formula; space group; system; theory; result; measured
Y2AsPO8; I-4m2; -; PBEsol; "absolute entropy at 298.15 K 210.0 J/(mol K); direction-averaged n(0) 1.867; birefringence (n_e − n_o) 0.121"; -
potassium lithium hafnium telluride (KLiHfTe3); Cmcm; -; PBEsol, harmonic, at constant volume; harmonic lattice specific heat at 298 K computed with the PBEsol functional 141.6 J/(mol K); -
B1 SrO; -; under 12 GPa pressure; PBEsol; "isotropically averaged linear thermal expansion coefficient (TEC) at room temperature 6.826 ppm/K; average Grüneisen parameter at room temperature 1.268; Cp (300 K) 43.72 J/(mol K); absolute entropy at 298.15 K 48.38 J/(mol K)"; "SrO (Fm-3m) at ambient pressure: heat capacity = 45 J/(mol K) (298.15 K, evaluated compilation); SrO (cubic, Fm-3m) at ambient pressure: linear thermal expansion coefficient = 13.5 10⁻⁶/K (293 to 923 K), standard entropy = 55.5 J/(mol K) (298 K); SrO (rock salt, Fm-3m) at ambient pressure: Grüneisen parameter = 1.743 (298 K, thermodynamic, from expansion, bulk modulus and heat capacity)"
rock-salt NaCl; Fm-3m; -; PET-OMAD-S (machine-learned potential); "isotropically averaged linear thermal expansion coefficient (TEC) at room temperature 37.05 ppm/K; average Grüneisen parameter at room temperature 1.549; Cp (300 K) 50.36 J/(mol K); absolute entropy at 298.15 K 72.48 J/(mol K)"; linear thermal expansion coefficient = 40 10⁻⁶/K (halite, 273 to 373 K), Grüneisen parameter = 1.59 (3-layer polytype, from measured expansion and compressibility, Cv taken as 3R), heat capacity = 50.6 J/(mol K) (293 K), standard entropy = 72.1 J/(mol K) (halite, 298.15 K)
TaZn2 intermetallic; Fd-3m; element: Zn; PBEsol, harmonic; "PBEsol first phonon gap edge ratio (upper/lower, 1 if gapless) 1; zero-point vibrational energy calculated with PBEsol 30.5 meV atom⁻¹; harmonic lattice entropy at 298 K from PBEsol phonons 99.6 J/(mol K); PBEsol zinc phonon band center 184 cm⁻¹; mean force constant of Zn (PBEsol) 146 N/m; one-dimensional root mean square displacement of zinc atoms at 0 K (PBEsol) 0.040 Å"; -
thorium molybdenum carbide (Th2MoC2); I4/mmm; -; PET-OMat, quasi-harmonic to first order, at constant pressure (on a structure that the potential relaxed and DFT didn't); MLIP-predicted specific heat at constant pressure at room temperature 110.5 J/(mol K); -
In4SbN3; P-43m; -; PBEsol; "isotropically averaged linear thermal expansion coefficient (TEC) at room temperature 5.329 ppm/K; average Grüneisen parameter at room temperature 0.790; Cp (300 K) 177.52 J/(mol K); absolute entropy at 298.15 K 249.36 J/(mol K)"; -
C40 CrSi2; P6222; -; PET-OMAD-S (machine-learned potential); absolute entropy at 298.15 K 53.73 J/(mol K); standard entropy = 58.6 J/(mol K) (298 K)
Al9Si; P4/m; -; PBEsol, quasi-harmonic to first order, at constant pressure, with the electrons' part, if any; C_p at room temperature (PBEsol) 244 J/(mol K); -
titanium cobalt antimonide (TiCoSb); F-43m; element: Sb, at: X; a learned potential, harmonic, on a structure that the potential relaxed and DFT didn't; "ω_upper/ω_lower of the lowest phonon gap (MLIP, 1 if none) 1.14; vibrational zero-point energy calculated with a machine learning force field 39.2 meV atom⁻¹; vibrational entropy at 298 K from a machine-learning potential 81.9 J/(mol K); MLIP minimum X-point phonon frequency (negative values denote imaginary frequencies) 115 cm⁻¹; centroid of the Sb partial VDOS from a machine-learned force field (MLFF) 163 cm⁻¹; 1D u_rms (Sb, 298 K, ML potential) 0.061 Å"; -
PdPt4Cd4 intermetallic; I4/mmm; -; a learned potential, quasi-harmonic to first order, at constant pressure, on a structure that the potential relaxed and DFT didn't; MLIP-predicted specific heat at constant pressure at room temperature 224.1 J/(mol K); -
Rb2CN2; C2/m; -; r2SCAN, quasi-harmonic to first order, at constant pressure; r2SCAN isobaric heat capacity at room temperature 100.5 J/(mol K); -
TlSrF3; P4/nmm; -; a learned potential, harmonic, on a structure that the potential relaxed and DFT didn't; "ω_upper/ω_lower of the lowest phonon gap (MLIP, 1 if none) 1; vibrational zero-point energy calculated with a machine learning force field 34.3 meV atom⁻¹; vibrational entropy at 298 K from a machine-learning potential 166.0 J/(mol K)"; -
Sr2PI; R-3m; -; PBEsol; absolute entropy at 298.15 K 167.76 J/(mol K); -
RhNiAl2; P4/mmm; -; PBEsol; "softest optical mode frequency at q = 0 (negative if unstable) 154.4 cm⁻¹; isotropically averaged linear thermal expansion coefficient (TEC) at room temperature 10.33 ppm/K; average Grüneisen parameter at room temperature 1.968; Cp (300 K) 91.84 J/(mol K); absolute entropy at 298.15 K 103.20 J/(mol K)"; -
strontium rhodium nitride (SrRhN); P42/mmc; element: N; PET-MAD, harmonic (on a structure that the potential relaxed and DFT didn't); "ω_upper/ω_lower of the lowest phonon gap (MLIP, 1 if none) 1.08; vibrational zero-point energy calculated with a machine learning force field 50.9 meV atom⁻¹; vibrational entropy at 298 K from a machine-learning potential 87.9 J/(mol K); harmonic heat capacity at 298 K by a learned potential 62.4 J/(mol K); centroid of the N partial VDOS from a machine-learned force field (MLFF) 538 cm⁻¹; 1D u_rms (N, 298 K, ML potential) 0.089 Å"; -